Hg's first ionization energy is 10.44 eV.

For Pt, the first ionization energy is 8.96 eV.

The measured first ionization energy of Li is 5.39 eV.

What is the first ionization energy of Sc? It is 6.56 eV.

What is the first ionization energy of Fr? It is 4.07 eV.

The first ionization energy of the He atom is 24.59 eV.

The first ionization energy of the Ra atom is 5.28 eV.

For As, the first ionization energy is 9.79 eV.

The first ionization energy of the Sn atom is 7.34 eV.

Ca has a first ionization energy of 6.11 eV.